First-principles data

When K2Zn3Se4 (C222, No. 21) is calculated with HSE06 hybrid DFT, the calculated minimum direct band gap is 2.74 eV and the ρ is 4.17 g cm⁻³. In the lab, K2Zn3Se4 (P2/c) shows a band gap of 2.97 eV (powder, diffuse reflectance).